Formula  Symmetry  Method  Result  experiment
orthorhombic NbMnGe (niobium manganese germanide)  No. 62  r²SCAN  magnitude of e²qQ/h at the Mn site 14.3 MHz; max. NQR freq. (Mn) 4.16 MHz; EFG V<sub>zz</sub> (Ge) -1.20 ×10²¹ V/m²; η<sub>Q</sub>(Ge) 0.17; magnitude of e²qQ/h at the Ge site 5.67 MHz; max. NQR freq. (Ge) 0.943 MHz  -
La3ScSb5  P63/mcm  r2SCAN+rVV10  magnitude of e²qQ/h at the Sc site 3.48 MHz; max. NQR freq. (Sc) 0.747 MHz  -
tetragonal intermetallic MnAuZn<sub>2</sub>  No. 139  r²SCAN  magnitude of e²qQ/h at the Zn site 0.600 MHz; max. NQR freq. (Zn) 0.180 MHz  -
Au3K2RbSb2  R-3m, rhombohedral  r2SCAN+rVV10  magnitude of e²qQ/h at the K site 2.20 MHz; max. NQR freq. (K) 1.10 MHz; EFG V<sub>zz</sub> (Sb) 3.03 ×10²¹ V/m²; η<sub>Q</sub>(Sb) 0.00; magnitude of e²qQ/h at the Sb site 39.8 MHz; max. NQR freq. (Sb) 11.9 MHz  -
trigonal CuInS<sub>2</sub> (copper indium sulfide)  No. 156  r²SCAN  magnitude of e²qQ/h at the In site 224 MHz; max. NQR freq. (In) 37.3 MHz  -
monoclinic Cr<sub>2</sub>ZrTe<sub>4</sub> (chromium zirconium telluride)  No. 12  r2SCAN+rVV10  magnitude of e²qQ/h at the Zr site 10.6 MHz; max. NQR freq. (Zr) 3.16 MHz  -
Sr2CaMg6  P6/mmm  r²SCAN  magnitude of e²qQ/h at the Ca site 0.903 MHz; max. NQR freq. (Ca) 0.193 MHz; EFG V<sub>zz</sub> (Mg) 1.43 ×10²¹ V/m²; η<sub>Q</sub>(Mg) 0.10; magnitude of e²qQ/h at the Mg site 6.89 MHz; max. NQR freq. (Mg) 2.06 MHz  -
TiHg2CsI8  P-1, triclinic  r2SCAN+U+rVV10  magnitude of e²qQ/h at the Ti site 22.5 MHz; max. NQR freq. (Ti) 4.82 MHz  -
tetragonal LiNbO<sub>3</sub> (lithium niobate)  No. 99  r²SCAN  magnitude of e²qQ/h at the Nb site 28.3 MHz; max. NQR freq. (Nb) 4.72 MHz  LiNbO3 (R3c): quadrupole coupling 22.02 MHz (for Nb, for ⁹³Nb)
NiV2Te6  C2/m  r2SCAN+rVV10  magnitude of e²qQ/h at the V site 3.31 MHz; max. NQR freq. (V) 0.708 MHz  -
CaPd3As  Imma  r²SCAN  magnitude of e²qQ/h at the As site 33.9 MHz; max. NQR freq. (As) 17.1 MHz  -
tetragonal La<sub>2</sub>RuPt<sub>3</sub>As<sub>4</sub> (lanthanum ruthenium platinum arsenide)  No. 115  r²SCAN  magnitude of e²qQ/h at the Ru site 65.9 MHz; max. NQR freq. (Ru) 19.8 MHz  -